## Zr5Pb3 (P63/mcm)
PBE0 results
enthalpy of formation: -0.4 eV/atom
measured: formation enthalpy = -404.8 kJ/mol (high-temperature direct synthesis calorimetry)

## SrPtO$_3$ (No. 74)
PBEsol results
enthalpy of formation: -1.5 eV/atom

## PbGe3O8 (C2/m)
PBEsol results
enthalpy of formation: -1.5 eV/atom

## ordered W$_{0.5}$Mo$_{0.5}$Ru (No. 139)
LAK results
enthalpy of formation: 0.1 eV/atom

## Sc$_6$TeSe$_2$S$_3$ (No. 12)
r²SCAN results
enthalpy of formation: -1.9 eV/atom

## Co4Cr2O9 (P-3c1)
r²SCAN results
enthalpy of formation: -1.7 eV/atom

## chalcopyrite ZnGeAs$_2$
PBEsol+D3 results
enthalpy of formation: -0.1 eV/atom
measured: formation enthalpy = -73.2 kJ/mol

## Tb$_2$Rh$_9$B$_6$ (No. 191)
r²SCAN results
enthalpy of formation: -0.7 eV/atom